We ran PBEsol with the coupling to phonons on TaHfSe [P4/nmm] and found that its Sommerfeld coefficient is 6.38 mJ/(mol K²).
We ran r²SCAN on half-Heusler InLiSi and found that its mean atomic volume is 20.1 Å3/atom.
We ran r²SCAN on LiSbS₂ [P2₁/m] and found that its volumetric mass density is 3.39 g/cm^3, its E_compound − E_competing phases is 49 meV atom⁻¹ and its cohesive energy E_c is 3.25 eV per atom.
We ran r²SCAN on Ga₃RuY [Pm3̄m] and found that its magnetization M is 0.00 μ_B/atom.
We ran CHGNet 0.3.0 (machine-learned potential) on CuLaSTe [P2₁/c] (+1.5% biaxial strain in the (010) plane) and found that its E_strain is 1.758 meV atom⁻¹ and its average in-plane normal stress (+ tensile, − compressive) is 0.775 GPa.
We ran GGA-PBEsol on ordered Hf₀.₅Ti₀.₅Si₂ [F222] and found that its minimum optical phonon frequency ω_min at the Γ point (imaginary modes negative) is 160.3 cm-1, its electron-phonon interaction constant lambda is 0.314 and its electron mean free path at 300 K is 11.52 nm.
We ran r2SCAN+U+rVV10 on NbFeI₆ [P3̄1m] (remark: the magnetic order is undecided) and found that its max. atomic moment is 3.64 μ_B, its net magnetization is 0.00 T and its energetic preference for ferromagnetism over the lowest-lying alternative ordering is -0.2 meV per magnetic atom.
When quicksilver [Pm3̄m] is calculated with r²SCAN, the mean atomic volume is 27.2 Å3/atom. When Hg (P21/c) is measured, the volume is 45.13 Å³/atom (diffraction).
When metallic silver (+1.5% biaxial strain in the (001) plane, other dimensions held) is calculated with CHGNet 0.3.0 (machine-learned potential), the E_strain is 4.044 meV atom⁻¹ and the average in-plane normal stress (+ tensile, − compressive) is 2.392 GPa.
When CoMnAs [P6̄2m] is calculated with r2SCAN+rVV10, the ΔE_f is -0.30 eV per atom.
When strontium thiocyanate [C2/c] is calculated with DD-r2SCANH with spin-orbit coupling, the calculated band gap E_g is 5.65 eV.
When fluorite-type cobalt disilicide [Fm3̄m] (-0.75% uniaxial strain along [001]) is calculated with GFN1-xTB (tight binding), the minimum optical phonon frequency ω_min at the Γ point (imaginary modes negative) is 304.5 cm-1.
When CuRaN [P4₂/mmc] is calculated with r2SCAN+rVV10, the ΔE_f is -0.26 eV per atom.
We ran GGA-PBE on Al₂IrLaSi [I4mm] and found that its magnetization M is 0.00 μ_B/atom.
We ran r²SCAN on LaPtSn [I41md] and found that its volumetric mass density is 9.60 g/cm^3, its cohesive energy E_c is 5.38 eV per atom and its DOS at the Fermi level is 0.638 per eV per atom.
We ran HSE on ZnCa₂N₂ [I4/mmm] and found that its calculated E_g (direct) is 1.97 eV. Measurements on it find a smallest direct gap of 1.9 eV (crystalline ZnCa2N2, powder).